Computed values

## NaBaPuCl6 (P-31c)
r²SCAN+U results
distance to the convex hull: 41 meV atom⁻¹
ρ: 3.53 g cm⁻³

## NiGeSe (Pca2₁)
r²SCAN results
volume-normalised absorption cross-section of a small spherical particle in water over 400–700 nm: 8.8 μm²/μm³
volume-normalised absorption cross-section of a small spherical particle in water over 700–1350 nm: 2.1 μm²/μm³

## ZrNb3Fe8 (P3m1), (11-22) surface
r²SCAN results
surface energy: 2.58 J m-2

## delafossite PdCoO₂
r²SCAN results
lattice constant a: 2.825 Å
unit cell dimension c: 17.75 Å
ρ: 8.009 g cm⁻³
average nearest-neighbour interatomic distance: 1.919 Å
shortest Co–X distance (X in the first shell): 1.892 Å
d_max from Co to its first coordination shell: 1.892 Å
lab value: a = 2.83, c = 17.743 Å (delafossite)

## Li₃Tl₃CdBr₈ (R3̄m)
r²SCAN+rVV10 results
hole effective mass in the ab plane: 2.2 mₑ
c-axis hole effective mass: 0.32 mₑ

## Ca₂Pd₅Zn₁₂ (R3̄m)
r²SCAN results
avg. Bader vol. (Ca): 14.2 Å^3
avg. Bader vol. (Pd): 17.8 Å^3
avg. Bader vol. (Zn): 16.0 Å^3

## CoTcSi₁₄N₃₂ (P1̄)
r²SCAN results
remark: the magnetic order is undecided
site magnetic moment (max.): 1.64 Bohr magnetons
saturation magnetization: 0.06 T

## Ba₃P₁₄ (P2₁/c), T = 300 K
r²SCAN results
upper cut-off frequency enclosing 50% of the integrated spectral thermal conductivity κ(ω): 28 cm-1
upper cut-off frequency enclosing 90% of the integrated spectral thermal conductivity κ(ω): 78 cm-1

## Mg₃RhIn (C2/m)
r²SCAN results
avg. Bader vol. (Mg): 7.7 Å^3
avg. Bader vol. (Rh): 38.5 Å^3
avg. Bader vol. (In): 39.7 Å^3

## RbSrVS₄ (P2₁/m)
r²SCAN+rVV10 results
V/N: 27.1 Å^3/atom

## Y₁₁In₆Ge₄(001) (I4/mmm), terminated by a half layer of Ge over 4 Y
r²SCAN results
surface energy: 1.17 J m-2

## AgFeF5 (C2/c)
HSE06 results
largest absolute integrated magnetization in any Fe atomic sphere: 4.07 Bohr magnetons
largest absolute integrated magnetization in any Ag atomic sphere: 0.62 Bohr magnetons

## Ra₃HgGe₂O₈ (P3̄m1)
r²SCAN results
distance to the convex hull: 46 meV atom⁻¹
crystal binding energy relative to isolated atoms: 4.72 eV per atom
ρ: 8.03 g cm⁻³
ΔEf with SOC: -2.189 eV per atom

## TiNi₃ (Pmmn), pressurized to 5 GPa
MEAM (force field) results
V/N: 11.7 Å^3/atom
lab value: TiNi3 (P63/mmc) at ambient pressure: volume = 11.67 Å³/atom (diffraction)

## Zn₂SiO₅ (Imm2)
r²SCAN results
V/N: 13.6 Å^3/atom

## MnPd₆Al (P4/mmm)
r²SCAN results
Mn 3d PDOS at EF (states/eV/Mn atom): 0.28
Pd 4d PDOS at EF (states/eV/Pd atom): 0.82
Al 3p PDOS at EF (states/eV/Al atom): 0.15